| Crystal | Space group | System | expt. | Method | Result |
|---|---|---|---|---|---|
| IrSi3As2 | P1, No. 1 | - | - | DFT (r2SCAN) | phonon contribution to the entropy (T = 50 K) 9.6 J/(mol K); phonon contribution to the entropy (T = 100 K) 38.4 J/(mol K); phonon contribution to the entropy (T = 200 K) 99.0 J/(mol K); phonon contribution to the entropy (T = 298 K) 147.0 J/(mol K); phonon contribution to the entropy (T = 600 K) 243.6 J/(mol K); phonon contribution to the entropy (T = 1000 K) 318.0 J/(mol K) |
| CaMnNiP2 | I-4m2, No. 119 | - | - | DFT (r2SCAN) | energy above the convex hull 87 meV atom⁻¹; cohesive energy 4.22 eV per atom; density of states at the Fermi level 0.44 per eV per atom; bare Sommerfeld coefficient 5.15 mJ/(mol K²); D_calc 4.70 g cm⁻³ |
| Ni14PtAl | Amm2, No. 38 | - | - | DFT (r2SCAN) | energy above the convex hull 50 meV atom⁻¹; cohesive energy 4.75 eV per atom; density of states at the Fermi level 1.07 per eV per atom; bare Sommerfeld coefficient 40.3 mJ/(mol K²); D_calc 9.81 g cm⁻³; formation enthalpy with spin-orbit coupling -0.098 eV per atom |
| Nb3C | Pmmn, No. 59 | - | - | DFT (r2SCAN) | energy above the convex hull 81 meV atom⁻¹; cohesive energy 7.09 eV per atom; density of states at the Fermi level 0.46 per eV per atom; bare Sommerfeld coefficient 4.40 mJ/(mol K²); D_calc 7.89 g cm⁻³ |
| cubic diterbium trioxide (Tb2O3) | - | - | - | DFT (r2SCAN) | phonon contribution to the entropy (T = 50 K) 8.5 J/(mol K); phonon contribution to the entropy (T = 100 K) 29.5 J/(mol K); phonon contribution to the entropy (T = 200 K) 74.5 J/(mol K); phonon contribution to the entropy (T = 298 K) 112.0 J/(mol K); phonon contribution to the entropy (T = 600 K) 190.0 J/(mol K); phonon contribution to the entropy (T = 1000 K) 251.5 J/(mol K) |
| MgNiP2O7 | C2 | - | - | r2SCAN+U | heat capacity at 50 K and constant volume 23 J/(mol K); heat capacity at 100 K and constant volume 67 J/(mol K); heat capacity at 200 K and constant volume 136 J/(mol K); heat capacity at 298 K and constant volume 177 J/(mol K); heat capacity at 600 K and constant volume 235 J/(mol K); heat capacity at 1000 K and constant volume 258 J/(mol K) |
| MnSn2 | I4/mcm | - | - | r2SCAN, quasi-harmonic to first order, at constant pressure, with the electrons' part, if any | r2SCAN-calculated heat capacity Cp at 300 K 76.8 J/(mol K) |
| tsumgallite (gallium oxide hydroxide) (GaO(OH)) | - | - | standard entropy = 51.6 J/(mol K) (298.15 K, low-temperature heat capacity calorimetry) | DFT (r2SCAN) | phonon contribution to the entropy (T = 50 K) 1.6 J/(mol K); phonon contribution to the entropy (T = 100 K) 9.2 J/(mol K); phonon contribution to the entropy (T = 200 K) 30.0 J/(mol K); phonon contribution to the entropy (T = 298 K) 50.4 J/(mol K); phonon contribution to the entropy (T = 600 K) 99.6 J/(mol K); phonon contribution to the entropy (T = 1000 K) 142.4 J/(mol K) |
| Sr2ZnCoO2Se2 | P3m1 | - | - | DFT (r2SCAN) | phonon contribution to the entropy (T = 50 K) 28.0 J/(mol K); phonon contribution to the entropy (T = 100 K) 87.2 J/(mol K); phonon contribution to the entropy (T = 200 K) 184.0 J/(mol K); phonon contribution to the entropy (T = 298 K) 252.8 J/(mol K); phonon contribution to the entropy (T = 600 K) 384.0 J/(mol K); phonon contribution to the entropy (T = 1000 K) 484.8 J/(mol K) |
| In2WN2 | P63/mmc, No. 194 | - | - | PET-MAD, harmonic, on a structure that the potential relaxed and DFT didn't | MLIP ratio of the top to the bottom of the first phonon gap (1 if gapless) 1.72; ZPE (MLIP) 54.8 meV atom⁻¹; harmonic lattice entropy at 298 K from ML force field phonons 132.0 J/(mol K) |
| In2STe2 | Imm2, No. 44 | - | - | DFT (r2SCAN) | softest optical mode frequency at q = 0 (negative if unstable) 47.72 1/cm; average linear thermal expansion coefficient at 300 K 10.55 ppm/K; mode-averaged Grüneisen parameter at T = 300 K 0.497; Cp at 300 K 119.90 J/(mol K); third-law entropy at 298.15 K 216.75 J/(mol K) |
| Ti3Te2Se | R32, No. 155 | on the lattice of Zr3Te2Se | - | PBEsol+DMFT | coefficient of the T-linear term in the electronic heat capacity 3.546 mJ/(mol K²) |
| MnIrS3 | R-3, No. 148 | - | - | DFT (r2SCAN) | phonon contribution to the entropy (T = 50 K) 10.5 J/(mol K); phonon contribution to the entropy (T = 100 K) 37.0 J/(mol K); phonon contribution to the entropy (T = 200 K) 91.5 J/(mol K); phonon contribution to the entropy (T = 298 K) 133.5 J/(mol K); phonon contribution to the entropy (T = 600 K) 215.5 J/(mol K); phonon contribution to the entropy (T = 1000 K) 278.0 J/(mol K) |
| Ba2Au3SnGe4 | P-4m2, No. 115 | - | - | DFT (r2SCAN) | energy above the convex hull 44 meV atom⁻¹; cohesive energy 3.80 eV per atom; density of states at the Fermi level 0.34 per eV per atom; bare Sommerfeld coefficient 7.9 mJ/(mol K²); D_calc 8.98 g cm⁻³; formation enthalpy with spin-orbit coupling -0.504 eV per atom |
| YRu4Sn6 | I-42m | - | - | DFT (r2SCAN) | heat capacity at 50 K and constant volume 98 J/(mol K); heat capacity at 100 K and constant volume 190 J/(mol K); heat capacity at 200 K and constant volume 248 J/(mol K); heat capacity at 298 K and constant volume 262 J/(mol K); heat capacity at 600 K and constant volume 271 J/(mol K); heat capacity at 1000 K and constant volume 273 J/(mol K) |
| Ti2ZnN | P63/mmc | - | - | DFT (r2SCAN) | heat capacity at 50 K and constant volume 14.4 J/(mol K); heat capacity at 100 K and constant volume 38.0 J/(mol K); heat capacity at 200 K and constant volume 67.6 J/(mol K); heat capacity at 298 K and constant volume 81.2 J/(mol K); heat capacity at 600 K and constant volume 94.0 J/(mol K); heat capacity at 1000 K and constant volume 97.6 J/(mol K) |